VFeO4 (P-1, Z = 6, diffraction) by measurement -> unit cell volume 462 Å³
Al3Sc (L12 ordered cubic, Pm-3m, Z = 1, 300 K) by measurement -> unit cell volume 69 Å³
LaNiO3 (R-3c, hexagonal axes, Z = 6, diffraction) by measurement -> unit cell volume 337 Å³
Na3MnPCO7 (P21/m, Z = 2, diffraction) by measurement -> unit cell volume 313 Å³
WCl6 (β, P-3m1, Z = 3) by measurement -> unit cell volume 546 Å³
Sb2Pt (Pa-3, 12 atoms per cell, diffraction) by measurement -> unit cell volume 267 Å³
GdCo2B2 (ThCr2Si2 type, I4/mmm, 10 atoms per cell) by measurement -> unit cell volume 122 Å³
CsNa3PbO4 (P-1, Z = 4, 293 K, diffraction) by measurement -> unit cell volume 652 Å³
MnSnTeO6 (chiral trigonal, MnSb2O6 type, P321, 27 atoms per cell, 300 K, X-ray powder diffraction) by measurement -> unit cell volume 320 Å³
YTl5Cu2N12O24 (Pn-3, Z = 2, diffraction) by measurement -> unit cell volume 1220 Å³
LiTi2(PO4)3 (R-3c, hexagonal axes, 108 atoms per cell) by measurement -> unit cell volume 1310 Å³
C6H3Br2 (C2/c, 88 atoms per cell, 110 K, diffraction) by measurement -> unit cell volume 1270 Å³
EuB6 (CaB6 type, Pm-3m, 7 atoms per cell, single crystal, X-ray diffraction) by measurement -> unit cell volume 73 Å³
RbCr2BiO8 (Pnna, Z = 4, 293 K, diffraction) by measurement -> unit cell volume 756 Å³
SrLiBO3 (P21/c, 24 atoms per cell, diffraction) by measurement -> unit cell volume 279 Å³
CsInP2O7 (P21/c, 44 atoms per cell, 293 K, diffraction) by measurement -> unit cell volume 667 Å³
AlH12Cl3O6 (R-3c, hexagonal axes, Z = 6, diffraction) by measurement -> unit cell volume 1440 Å³
NiCl2 (R-3m, hexagonal axes, Z = 3, single crystal, single-crystal X-ray diffraction) by measurement -> unit cell volume 180 Å³
SnO2 (rutile, P42/mnm, 6 atoms per cell, diffraction) by measurement -> unit cell volume 72 Å³
K3TmSi2O7 (P63/mcm, 78 atoms per cell, diffraction) by measurement -> unit cell volume 1190 Å³
Al2Y (Cu2Mg type, Fd-3m, 24 atoms per cell) by measurement -> unit cell volume 486 Å³
CaV2P2O9 (Pnma, Z = 4, diffraction) by measurement -> unit cell volume 667 Å³
SbCl3F2 (I4, Z = 8, single crystal, X-ray diffraction) by measurement -> unit cell volume 1200 Å³
P2H18WC6Cl4 (P21/c, Z = 2, 100 K, diffraction) by measurement -> unit cell volume 726 Å³